Simulation summary

Sr$_8$Ca$_2$La (space group C2/m, #12)
functional: DFT-r2SCAN
convex hull distance ΔE$_{hull}$: 55 meV per atom
E$_{coh}$ per atom: 1.99 eV per atom
DOS(E$_F$): 0.95 per eV per atom
bare electronic specific heat coefficient γ: 24.6 mJ/(mol K²)
ρ$_{calc}$: 2.65 g cm⁻³

C49 TiSi2 (space group Cmcm)
functional: DFT-r2SCAN
C$_p$(300 K): 64.5 J/(mol K)
specific heat (300 K): 0.621 J/g·K
molar electronic heat capacity C$_e$: 0.6 J/(mol K)
observed: TiSi2 (Fddd): heat capacity 65.5 J/(mol K) (298.15 K)

Cu$_2$BeGeTe$_4$ (space group I$\bar{4}$, #82)
functional: r²SCAN+rVV10
S$_{vib}$(50 K): 43.2 J/(mol K)
S$_{vib}$(100 K): 113.6 J/(mol K)
S$_{vib}$(200 K): 220.0 J/(mol K)
S$_{vib}$(298 K): 291.2 J/(mol K)
S$_{vib}$(600 K): 425.6 J/(mol K)
S$_{vib}$(1000 K): 526.4 J/(mol K)

UFeAs (space group C2/m, #12)
functional: DFT-r2SCAN
convex hull distance ΔE$_{hull}$: 201 meV per atom
E$_{coh}$ per atom: 4.93 eV per atom
DOS(E$_F$): 0.07 per eV per atom
bare electronic specific heat coefficient γ: 0.51 mJ/(mol K²)
ρ$_{calc}$: 11.13 g cm⁻³
formation energy with SOC: -0.585 eV per atom

ScAgZn$_{11}$ (space group C2/m, #12)
functional: DFT-r2SCAN
convex hull distance ΔE$_{hull}$: 27 meV per atom
E$_{coh}$ per atom: 1.92 eV per atom
DOS(E$_F$): 0.25 per eV per atom
bare electronic specific heat coefficient γ: 7.7 mJ/(mol K²)
ρ$_{calc}$: 7.39 g cm⁻³

MgZnBeO3 (space group Cc)
functional: PET-MAD, harmonic, at constant volume, on a structure that the potential relaxed and DFT didn't
harmonic heat capacity at 298 K by a learned potential: 102.6 J/(mol K)

Sc$_2$MnFeGe$_2$C (space group Cm, #8)
functional: DFT-r2SCAN
convex hull distance ΔE$_{hull}$: 25 meV per atom
E$_{coh}$ per atom: 5.02 eV per atom
DOS(E$_F$): 0.38 per eV per atom
bare electronic specific heat coefficient γ: 6.30 mJ/(mol K²)
ρ$_{calc}$: 5.70 g cm⁻³

La$_4$Te$_7$ (space group P$\bar{4}$2m, #111)
functional: r²SCAN+rVV10
convex hull distance ΔE$_{hull}$: 19 meV per atom
E$_{coh}$ per atom: 4.87 eV per atom
DOS(E$_F$): 0.14 per eV per atom
bare electronic specific heat coefficient γ: 3.7 mJ/(mol K²)
ρ$_{calc}$: 6.52 g cm⁻³
formation energy with SOC: -1.732 eV per atom

MoMn5 (space group F-43m)
functional: DFT-r2SCAN
convex hull distance ΔE$_{hull}$: 145 meV per atom
E$_{coh}$ per atom: 3.48 eV per atom
DOS(E$_F$): 0.75 per eV per atom
bare electronic specific heat coefficient γ: 10.62 mJ/(mol K²)
ρ$_{calc}$: 7.90 g cm⁻³

Ca$_3$NiZn$_2$ (space group Pnma, #62)
functional: DFT-r2SCAN
convex hull distance ΔE$_{hull}$: 0.0 meV per atom
E$_{coh}$ per atom: 2.52 eV per atom
DOS(E$_F$): 0.68 per eV per atom
bare electronic specific heat coefficient γ: 9.66 mJ/(mol K²)
ρ$_{calc}$: 3.42 g cm⁻³

WGe2 (space group I4/mmm)
functional: DFT-PBEsol
entropy at 298.15 K: 93.60 J/(mol K)

V$_2$NAs (space group P6$_3$/mmc, #194)
functional: PBEsol+DMFT
electronic specific heat coefficient: 11.872 mJ/(mol K²)

monoclinic C6H4LiNO3 (space group C2/c, No. 15)
functional: r²SCAN+rVV10
isochoric molar heat capacity at 50 K: 32 J/(mol K)
isochoric molar heat capacity at 100 K: 63 J/(mol K)
isochoric molar heat capacity at 200 K: 112 J/(mol K)
isochoric molar heat capacity at 298 K: 158 J/(mol K)
isochoric molar heat capacity at 600 K: 250 J/(mol K)
isochoric molar heat capacity at 1000 K: 308 J/(mol K)

Sc$_3$Pt$_8$In$_{19}$ (space group P6$_3$/mmc, #194), element: Sc
functional: a learned potential, harmonic, at constant volume, without any electrons' part, on a structure that the potential relaxed and DFT didn't
harmonic heat capacity at 298 K by a learned potential: 726 J/(mol K)

digallium tritelluride (Ga2Te3) (space group Cc, #9)
functional: r²SCAN+rVV10
isochoric molar heat capacity at 50 K: 56.0 J/(mol K)
isochoric molar heat capacity at 100 K: 93.0 J/(mol K)
isochoric molar heat capacity at 200 K: 114.5 J/(mol K)
isochoric molar heat capacity at 298 K: 120.0 J/(mol K)
isochoric molar heat capacity at 600 K: 123.5 J/(mol K)
isochoric molar heat capacity at 1000 K: 124.5 J/(mol K)
observed: Ga2Te3 (cubic zinc blende with disordered cation vacancies, F-43m): heat capacity 125.1 J/(mol K) (powder, 298 K, Tian-Calvet and relaxation calorimetry)

VO(S$_2$O$_7$)(SO$_4$) (space group P$\bar{1}$, #2)
functional: r²SCAN+rVV10
isochoric molar heat capacity at 50 K: 51 J/(mol K)
isochoric molar heat capacity at 100 K: 114 J/(mol K)
isochoric molar heat capacity at 200 K: 202 J/(mol K)
isochoric molar heat capacity at 298 K: 258 J/(mol K)
isochoric molar heat capacity at 600 K: 341 J/(mol K)
isochoric molar heat capacity at 1000 K: 374 J/(mol K)